DFT results

With r²SCAN, we obtain for La5Mg6Sr in #71 a K0 of 31 GPa.
With r²SCAN, we obtain for Al2Cu8Ga in #12 a K0 of 148 GPa.
Calculations on CuO4TiZn in #74 with r²SCAN yield a K0 of 172 GPa.
Calculations on Al3Ba2Ga in #25 with r²SCAN yield a K0 of 39 GPa.
Calculations on Ga4IrPt3Y2 in #115 with r²SCAN yield a K0 of 147 GPa.
Calculations on B3Mn7 in #186 with r²SCAN yield a K0 of 107 GPa.
With r²SCAN, we obtain for Y5Zn6Zr in #65 a K0 of 71 GPa.
Calculations on HgPb3Se3Te in #160 with GFN1-xTB (tight binding) yield a K0 of 33 GPa.
Calculations on Sc3Os3Ge2Si in P-62m with MACE-MPA-0 (machine-learned potential) yield a K0 of 174 GPa.
With r2SCAN+rVV10, we obtain for Cs2TeSe4 in C2/m a K0 of 19 GPa.
With EAM (force field), we obtain for PtAu3Cu2Al10 in Amm2 (remark: doubtful: it relaxed to a cell whose proportions differ from the given one's by over 8%) a K0 of 102 GPa.
Calculations on La3TaPd12 in P4/mmm with r²SCAN yield a K0 of 135 GPa.
Calculations on RbBeSb in P-6m2 with AM05 yield a K0 of 31 GPa.
Calculations on NiTaTi2 in #123 with GGA-PBEsol yield a K0 of 162 GPa.
Calculations on Ni3Pt3Ti4 in #12 (2:2 superlattice) with MACE-MPA-0 (machine-learned potential) yield a K0 of 148 GPa.
With SevenNet-l3i5+D3(BJ) (machine-learned potential), we obtain for Sc2InB2N5 in P-1 a K0 of 174 GPa.
Calculations on BaCuGdSe3 in #63 with r2SCAN+rVV10 yield a K0 of 52 GPa.
With PET-OMAD-S (machine-learned potential), we obtain for rock-salt BaO in #225 a K0 of 73 GPa. Measurements on it find a bulk modulus of 66.2 GPa (6-coordinated).
Calculations on NbSi2 in #63 with PET-MAD-S 1.6 (machine-learned potential) yield a K0 of 157 GPa. As measured, NbSi2 (P6222) has a bulk modulus of 191.5 GPa (single crystal, resonant ultrasound spectroscopy).
Calculations on Cr2Se4Ti in #8 with r²SCAN yield a K0 of 67 GPa.
With r²SCAN, we obtain for Be3NiP2 in #224 a K0 of 138 GPa.
Calculations on Pd4ScZr3 in #139 with r²SCAN yield a K0 of 137 GPa.
Calculations on Cl6ErK3 in #14 with r2SCAN+rVV10 yield a K0 of 20 GPa.
With r2SCAN+rVV10, we obtain for BaCaSb in #129 a K0 of 31 GPa.